optB86b-vdW gives orthorhombic CaIrO$_3$ (Cmcm) a G$_{iso}$ of 76.1 GPa, a polycrystalline elastic modulus E of 199 GPa, an isotropic Poisson ratio ν of 0.306, a C$_{11}$ of 382 GPa, a C$_{12}$ of 104 GPa and a C$_{13}$ of 80.9 GPa.
r²SCAN+D3 predicts that orthorhombic Ni$_2$Si (Pnma) has a G$_{iso}$ of 77.6 GPa, a polycrystalline elastic modulus E of 209 GPa, an isotropic Poisson ratio ν of 0.346, a C$_{11}$ of 277 GPa, a C$_{12}$ of 167 GPa and a C$_{13}$ of 161 GPa. In experiments on it, the Young's modulus is 160.88 GPa.
BLYP predicts that EuO (Fm-3m) has a G$_{iso}$ of 58.0 GPa, a polycrystalline elastic modulus E of 143 GPa, an isotropic Poisson ratio ν of 0.229, a C$_{11}$ of 172 GPa, a C$_{12}$ of 45.8 GPa and a C$_{13}$ of 45.8 GPa. When it is measured, the C11 is 192 GPa (78 K) and the C12 is 42.5 GPa (78 K).
r²SCAN+rVV10 predicts that trigonal CaH$_2$O$_2$ (P$\bar{3}$m1) has a G$_{iso}$ of 25.2 GPa, a polycrystalline elastic modulus E of 63.4 GPa, an isotropic Poisson ratio ν of 0.256, a C$_{11}$ of 113 GPa, a C$_{12}$ of 37.1 GPa and a C$_{13}$ of 16.4 GPa. When it is measured, the shear modulus is 20.9 GPa (single crystal, Brillouin scattering), the Young's modulus is 38 GPa, the Poisson's ratio is 0.305, the C11 is 102 GPa (single crystal, Brillouin scattering), the C12 is 36.18 GPa (portlandite) and the C13 is 8.9 GPa (single crystal, Brillouin scattering).
RPBE gives braunite (Mn$_7$O$_{12}$Si) a G$_{iso}$ of 63.1 GPa, a polycrystalline elastic modulus E of 166 GPa and an isotropic Poisson ratio ν of 0.316.
LDA gives marshite (CuI) a G$_{iso}$ of 18.6 GPa, a polycrystalline elastic modulus E of 50.3 GPa, an isotropic Poisson ratio ν of 0.352, a C$_{11}$ of 70.9 GPa, a C$_{12}$ of 49.3 GPa and a C$_{13}$ of 49.3 GPa. Experiment gives it a C11 of 45.1 GPa (sphalerite) and a C12 of 30.7 GPa (sphalerite).
PBE0 gives orthorhombic ClCrO (Pmmn) a G$_{iso}$ of 19.0 GPa, a polycrystalline elastic modulus E of 46.1 GPa, an isotropic Poisson ratio ν of 0.214, a C$_{11}$ of 171 GPa, a C$_{12}$ of 28.0 GPa and a C$_{13}$ of 1.0 GPa.
LAK gives rock-salt IRb (Fm$\bar{3}$m) a G$_{iso}$ of 6.18 GPa, a polycrystalline elastic modulus E of 16.1 GPa, an isotropic Poisson ratio ν of 0.303, a C$_{11}$ of 34.3 GPa, a C$_{12}$ of 3.3 GPa and a C$_{13}$ of 3.3 GPa. Experiment gives IRb (Fm-3m) a shear modulus of 5 GPa, a Young's modulus of 13.04 GPa (NaCl structure, polycrystal, 298 K, Voigt-Reuss-Hill average of single-crystal constants, from single-crystal elastic constants), a Poisson's ratio of 0.304 (NaCl structure, polycrystal, 298 K, Voigt-Reuss-Hill average of single-crystal constants, from single-crystal elastic constants), a C11 of 25.85 GPa (rock salt, single crystal) and a C12 of 3.82 GPa (cubic, single crystal, 300 K).
rVV10 predicts that hexagonal close-packed Zn has a G$_{iso}$ of 31.8 GPa, a polycrystalline elastic modulus E of 79.8 GPa, an isotropic Poisson ratio ν of 0.256, a C$_{11}$ of 169 GPa and a C$_{12}$ of 47.6 GPa. In the lab, Zn (P63/mmc) shows a shear modulus of 37.9 GPa, a Young's modulus of 94 GPa (hcp), a Poisson's ratio of 0.25 (298 K), a C11 of 163.68 GPa (hcp, single crystal, 295 K, adiabatic) and a C12 of 36.4 GPa (single crystal, 300 K).
vdW-DF2 predicts that half-Heusler NiSnTi has a G$_{iso}$ of 53.7 GPa, a polycrystalline elastic modulus E of 137 GPa, an isotropic Poisson ratio ν of 0.277, a C$_{11}$ of 174 GPa, a C$_{12}$ of 66.5 GPa and a C$_{13}$ of 66.5 GPa. When NiSnTi (F-43m) is measured, the shear modulus is 67.5 GPa (half-Heusler, isotropic polycrystal, printed as c44, RUS), the Young's modulus is 171.6 GPa (half-Heusler, polycrystal, RUS) and the Poisson's ratio is 0.271 (half-Heusler, polycrystal, RUS).
PBE+U gives Co2SiO4 (Pnma) a G$_{iso}$ of 51.2 GPa, a polycrystalline elastic modulus E of 136 GPa, an isotropic Poisson ratio ν of 0.324, a C$_{11}$ of 173 GPa, a C$_{12}$ of 88.2 GPa and a C$_{13}$ of 85.0 GPa. In the lab, it shows a shear modulus of 62 GPa (olivine, single crystal, 298 K, isotropic average) and a Poisson's ratio of 0.317 (300 K, isotropic, derived from measured elastic moduli).
HSEsol gives cubic Cr$_2$O$_4$Zn (Fd$\bar{3}$m) a G$_{iso}$ of 84.1 GPa, a polycrystalline elastic modulus E of 223 GPa, an isotropic Poisson ratio ν of 0.327, a C$_{11}$ of 302 GPa, a C$_{12}$ of 171 GPa and a C$_{13}$ of 171 GPa.
rVV10 predicts that rock-salt CsH has a G$_{iso}$ of 7.63 GPa, a polycrystalline elastic modulus E of 18.8 GPa, an isotropic Poisson ratio ν of 0.230, a C$_{11}$ of 30.0 GPa, a C$_{12}$ of 2.4 GPa and a C$_{13}$ of 2.4 GPa.
rev-vdW-DF2 gives CoP3 (Im-3) a G$_{iso}$ of 119 GPa, a polycrystalline elastic modulus E of 283 GPa, an isotropic Poisson ratio ν of 0.189, a C$_{11}$ of 324 GPa, a C$_{12}$ of 66.1 GPa and a C$_{13}$ of 66.1 GPa.
BEEF-vdW predicts that infinite-layer LaNiO$_2$ has a G$_{iso}$ of 58.9 GPa, a polycrystalline elastic modulus E of 155 GPa, an isotropic Poisson ratio ν of 0.314, a C$_{11}$ of 269 GPa, a C$_{12}$ of 123 GPa and a C$_{13}$ of 61.7 GPa.
r2SCAN predicts that scheelite-type BaO$_4$W has a G$_{iso}$ of 26.2 GPa, a polycrystalline elastic modulus E of 69.1 GPa, an isotropic Poisson ratio ν of 0.318, a C$_{11}$ of 98.9 GPa, a C$_{12}$ of 57.4 GPa and a C$_{13}$ of 44.2 GPa.
rVV10 gives parascandolaite (F$_3$KMg) a G$_{iso}$ of 47.1 GPa, a polycrystalline elastic modulus E of 117 GPa, an isotropic Poisson ratio ν of 0.238, a C$_{11}$ of 139 GPa, a C$_{12}$ of 41.8 GPa and a C$_{13}$ of 41.8 GPa. Experimentally, F3KMg (Pm-3m) has a shear modulus of 47 GPa (cubic perovskite), a Poisson's ratio of 0.234 (perovskite, single crystal, 298 K, Hill average of single-crystal constants, ultrasonic pulse), a C11 of 138.5 GPa (298 K, ultrasonic pulse superposition) and a C12 of 43.6 GPa.
PBE predicts that β-Ga$_2$O$_3$ (C2/m) has a G$_{iso}$ of 68.8 GPa, a polycrystalline elastic modulus E of 180 GPa, an isotropic Poisson ratio ν of 0.308, a C$_{11}$ of 210 GPa, a C$_{12}$ of 111 GPa and a C$_{13}$ of 115 GPa. As measured, it has a shear modulus of 88 GPa (β, single crystal), a Young's modulus of 261 GPa (β, single crystal, nanomechanical resonators) and a Poisson's ratio of 0.295 (β, 298 K, Voigt average of measured single-crystal stiffnesses).
r²SCAN+D3 gives Fe3P (I-4) a G$_{iso}$ of 76.8 GPa, a polycrystalline elastic modulus E of 202 GPa, an isotropic Poisson ratio ν of 0.312, a C$_{11}$ of 243 GPa, a C$_{12}$ of 176 GPa and a C$_{13}$ of 118 GPa.
PBE gives cubic perovskite KNbO$_3$ a G$_{iso}$ of 114 GPa, a polycrystalline elastic modulus E of 281 GPa, an isotropic Poisson ratio ν of 0.234, a C$_{11}$ of 380 GPa, a C$_{12}$ of 73.5 GPa and a C$_{13}$ of 73.5 GPa. As measured, it has a C11 of 255 GPa (cubic, high-temperature cubic phase) and a C12 of 80 GPa (cubic, high-temperature cubic phase).
OFR2 gives chalcopyrite AgGaS$_2$ a G$_{iso}$ of 18.8 GPa, a polycrystalline elastic modulus E of 51.8 GPa, an isotropic Poisson ratio ν of 0.381, a C$_{11}$ of 95.4 GPa, a C$_{12}$ of 67.6 GPa and a C$_{13}$ of 63.2 GPa. As measured, it has a shear modulus of 19 GPa, a Young's modulus of 52 GPa, a Poisson's ratio of 0.37, a C11 of 86.5 GPa (chalcopyrite), a C12 of 58.4 GPa (chalcopyrite, Brillouin scattering) and a C13 of 59.2 GPa (tetragonal, single crystal, 298 K).
HSE06 gives cubic AlAs a G$_{iso}$ of 44.6 GPa, a polycrystalline elastic modulus E of 112 GPa, an isotropic Poisson ratio ν of 0.253, a C$_{11}$ of 116 GPa, a C$_{12}$ of 55.1 GPa and a C$_{13}$ of 55.1 GPa. When AlAs (F-43m) is measured, the shear modulus is 44 GPa, the Young's modulus is 116 GPa, the Poisson's ratio is 0.26 (zincblende), the C11 is 119.9 GPa (zincblende) and the C12 is 57.5 GPa (zincblende).
r²SCAN+rVV10 predicts that ulexite (NaCaB$_5$O$_6$(OH)$_6$·5H$_2$O) has a G$_{iso}$ of 19.7 GPa, a polycrystalline elastic modulus E of 51.4 GPa, an isotropic Poisson ratio ν of 0.305, a C$_{11}$ of 89.2 GPa, a C$_{12}$ of 22.4 GPa and a C$_{13}$ of 24.5 GPa.
PBEsol gives akimotoite (MgO$_3$Si) (R$\bar{3}$) a G$_{iso}$ of 124 GPa, a polycrystalline elastic modulus E of 308 GPa, an isotropic Poisson ratio ν of 0.242, a C$_{11}$ of 434 GPa, a C$_{12}$ of 146 GPa and a C$_{13}$ of 77.8 GPa. As measured, it has a shear modulus of 132 GPa (ilmenite, 298 K, Voigt-Reuss-Hill average), a Poisson's ratio of 0.24 (akimotoite), a C11 of 472 GPa (ilmenite structure, 298 K), a C12 of 168 GPa (ilmenite structure, 298 K) and a C13 of 78 GPa (single crystal, Brillouin spectroscopy at room conditions). As measured, MgO3Si (phase not stated) has a Young's modulus of 90 GPa (ceramic).
vdW-DF-cx gives B2 MgY a G$_{iso}$ of 20.4 GPa and a polycrystalline elastic modulus E of 50.5 GPa. In the lab, it shows a shear modulus of 26.8 GPa (Voigt average from measured stiffnesses).
HSEsol gives tetragonal Si$_2$W a G$_{iso}$ of 222 GPa, a polycrystalline elastic modulus E of 515 GPa, an isotropic Poisson ratio ν of 0.159, a C$_{11}$ of 487 GPa, a C$_{12}$ of 131 GPa and a C$_{13}$ of 104 GPa. As measured, Si2W (I4/mmm) has a shear modulus of 204 GPa, a Young's modulus of 467.9 GPa, a Poisson's ratio of 0.14, a C11 of 442.8 GPa, a C12 of 121.7 GPa and a C13 of 81 GPa.
optB88-vdW gives AlCV$_2$ MAX phase (P6$_3$/mmc) a G$_{iso}$ of 129 GPa, a polycrystalline elastic modulus E of 310 GPa, an isotropic Poisson ratio ν of 0.199, a C$_{11}$ of 331 GPa, a C$_{12}$ of 73.0 GPa and a C$_{13}$ of 106 GPa. Measurements on AlCV2 (P63/mmc) find a shear modulus of 116 GPa (polycrystal, ultrasonic speeds of sound), a Young's modulus of 235 GPa and a Poisson's ratio of 0.2 (211 MAX phase).
LDA predicts that Fe3Al (Fm-3m) has a G$_{iso}$ of 118 GPa, a polycrystalline elastic modulus E of 303 GPa, an isotropic Poisson ratio ν of 0.285, a C$_{11}$ of 323 GPa, a C$_{12}$ of 191 GPa and a C$_{13}$ of 191 GPa. In the lab, Fe3Al (Fm-3m) shows a Young's modulus of 141 GPa (D03, 298 K), a C11 of 179 GPa (sound velocities) and a C12 of 131 GPa (sound velocities).